Calculated properties

* TaCuGaAl (Pmmm): DFT-r2SCAN energy above the ground-state hull 62 meV/atom, cohesive energy 4.82 eV atom⁻¹, total DOS at the Fermi energy 0.23 per eV per atom, γ_band 2.12 mJ/(mol K²), density ρ 9.72 g cm⁻³, formation energy with SOC -0.248 eV atom⁻¹
* TaRuSi (Cmcm): PBEsol+DMFT Sommerfeld coefficient 4.200 mJ/(mol K²) [lab value: TaRuSi (Ima2): Sommerfeld coefficient 7.86 mJ/(mol K²) (at low temperatures, from the heat capacity, on a polycrystal)]